Computed values

- Sr3MgZn2 (P4/mmm): DFT (r2SCAN) energy above hull 39 meV/atom, cohesive energy 1.80 eV/atom, states at Fermi level 0.71 per eV per atom, unenhanced Sommerfeld coefficient 10.08 mJ/(mol K²), density 3.65 g/cm³
- YCo₉Si₄ (No. 140): DFT (r2SCAN) energy above hull 9 meV/atom, cohesive energy 5.07 eV/atom, states at Fermi level 0.33 per eV per atom, unenhanced Sommerfeld coefficient 10.9 mJ/(mol K²), density 7.20 g/cm³ [experimental value: Sommerfeld coefficient = 200 mJ/(mol K²) (roughly, from the specific heat, on a polycrystal)]
- Y2Rh3Zn (R-3m): DFT (r2SCAN) energy above hull 0.0 meV/atom, cohesive energy 5.11 eV/atom, states at Fermi level 0.60 per eV per atom, unenhanced Sommerfeld coefficient 8.52 mJ/(mol K²), density 8.68 g/cm³
- MgSrCu2 (P63/mmc): DFT-PBEsol lowest optical phonon at the zone centre (negative if imaginary) 40.32 cm⁻¹, mean linear thermal expansion coefficient at 300 K 18.88 10⁻⁶/K, mean Grüneisen parameter at 300 K 1.289, heat capacity at constant pressure at 300 K 98.72 J/(mol K), entropy at 298.15 K 160.08 J/(mol K)
- Gd₂CoAl₄Ge₂(001) surface (No. 139), 9.7 Å film: PBEsol+DMFT electronic heat capacity coefficient γ 14.616 mJ/(mol K²)
- Ba₂AuSb₂ (No. 12): r2SCAN+rVV10 energy above hull 52 meV/atom, cohesive energy 3.84 eV/atom, states at Fermi level 0.05 per eV per atom, unenhanced Sommerfeld coefficient 0.60 mJ/(mol K²), density 6.95 g/cm³, formation energy with spin-orbit coupling -1.076 eV/atom
- ZrTiSe₄ (No. 10), -3% biaxial strain in the (001) plane, other dimensions held: PBEsol+DMFT electronic heat capacity coefficient γ 1.992 mJ/(mol K²)
- PtAl₄ (No. 139): DFT (r2SCAN) lowest optical phonon at the zone centre (negative if imaginary) 79.33 cm⁻¹, mean linear thermal expansion coefficient at 300 K 14.53 10⁻⁶/K, thermal expansion coefficient across the c axis at 300 K 14.27 10⁻⁶/K, thermal expansion coefficient along the c axis at 300 K 15.05 10⁻⁶/K, mean Grüneisen parameter at 300 K 2.133, heat capacity at constant pressure at 300 K 117.60 J/(mol K)
- KSmP4O12 (C2/c): DFT (r2SCAN) isochoric heat capacity (50 K) 56 J/(mol K), isochoric heat capacity (100 K) 130 J/(mol K), isochoric heat capacity (200 K) 227 J/(mol K), isochoric heat capacity (298 K) 288 J/(mol K), isochoric heat capacity (600 K) 382 J/(mol K), isochoric heat capacity (1000 K) 421 J/(mol K)
- Ta₂S₃ (No. 182): DFT (r2SCAN) vibrational entropy (50 K) 8.5 J/(mol K), vibrational entropy (100 K) 32.5 J/(mol K), vibrational entropy (200 K) 83.5 J/(mol K), vibrational entropy (298 K) 124.0 J/(mol K), vibrational entropy (600 K) 204.5 J/(mol K), vibrational entropy (1000 K) 267.0 J/(mol K)
- Fe₃ZnN (No. 166): DFT (r2SCAN) energy above hull 17 meV/atom, cohesive energy 4.11 eV/atom, states at Fermi level 0.59 per eV per atom, unenhanced Sommerfeld coefficient 6.95 mJ/(mol K²), density 7.38 g/cm³
- AgCr₂Te₄ (No. 227): r2SCAN+rVV10 energy above hull 0.0 meV/atom, cohesive energy 3.32 eV/atom, states at Fermi level 0.37 per eV per atom, unenhanced Sommerfeld coefficient 6.09 mJ/(mol K²), density 6.44 g/cm³, formation energy with spin-orbit coupling -0.364 eV/atom
- Ni2CoSi (F-43m): PBEsol+DMFT electronic heat capacity coefficient γ 8.864 mJ/(mol K²)
- Ir₂B₃ (No. 194): DFT (r2SCAN) lowest optical phonon at the zone centre (negative if imaginary) 75.59 cm⁻¹, heat capacity at constant pressure at 300 K 93.70 J/(mol K)
- BaZr₂F₁₀ (No. 15): DFT (r2SCAN) vibrational entropy (50 K) 43 J/(mol K), vibrational entropy (100 K) 117 J/(mol K), vibrational entropy (200 K) 250 J/(mol K), vibrational entropy (298 K) 351 J/(mol K), vibrational entropy (600 K) 558 J/(mol K), vibrational entropy (1000 K) 719 J/(mol K)
- La2TaIr4Ge3 (P-4m2): DFT (r2SCAN) energy above hull 21 meV/atom, cohesive energy 6.44 eV/atom, states at Fermi level 0.64 per eV per atom, unenhanced Sommerfeld coefficient 15.1 mJ/(mol K²), density 12.58 g/cm³, formation energy with spin-orbit coupling -0.837 eV/atom
- α-AgF2 (Pbca): DFT (r2SCAN) isochoric heat capacity (50 K) 19.5 J/(mol K), isochoric heat capacity (100 K) 39.6 J/(mol K), isochoric heat capacity (200 K) 59.4 J/(mol K), isochoric heat capacity (298 K) 66.9 J/(mol K), isochoric heat capacity (600 K) 72.6 J/(mol K), isochoric heat capacity (1000 K) 74.1 J/(mol K)
- ScPd8Al2 (Immm): DFT (r2SCAN) energy above hull 53 meV/atom, cohesive energy 4.73 eV/atom, states at Fermi level 0.31 per eV per atom, unenhanced Sommerfeld coefficient 8.0 mJ/(mol K²), density 9.36 g/cm³
- BaSr3Zn4 (P4/mmm): DFT (r2SCAN) energy above hull 43 meV/atom, cohesive energy 1.82 eV/atom, states at Fermi level 0.64 per eV per atom, unenhanced Sommerfeld coefficient 12.00 mJ/(mol K²), density 4.51 g/cm³
- Ca₂Ir₃Sn (No. 166): DFT (r2SCAN) energy above hull 75 meV/atom, cohesive energy 5.32 eV/atom, states at Fermi level 0.70 per eV per atom, unenhanced Sommerfeld coefficient 9.84 mJ/(mol K²), density 11.21 g/cm³, formation energy with spin-orbit coupling -0.513 eV/atom
- MoFe2Al (Fm-3m), (110) surface, 4.1 Å film: PBEsol+DMFT (remark: not the ground state) electronic heat capacity coefficient γ 15.484 mJ/(mol K²)
- RhN2 (Pnnm): PBEsol+DMFT electronic heat capacity coefficient γ 5.433 mJ/(mol K²)
- YPd₅Si₂ (No. 71): DFT (r2SCAN) energy above hull 65 meV/atom, cohesive energy 5.05 eV/atom, states at Fermi level 0.38 per eV per atom, unenhanced Sommerfeld coefficient 7.20 mJ/(mol K²), density 8.61 g/cm³
- Rh₂MgIn (No. 123): PBEsol+DMFT electronic heat capacity coefficient γ 3.636 mJ/(mol K²)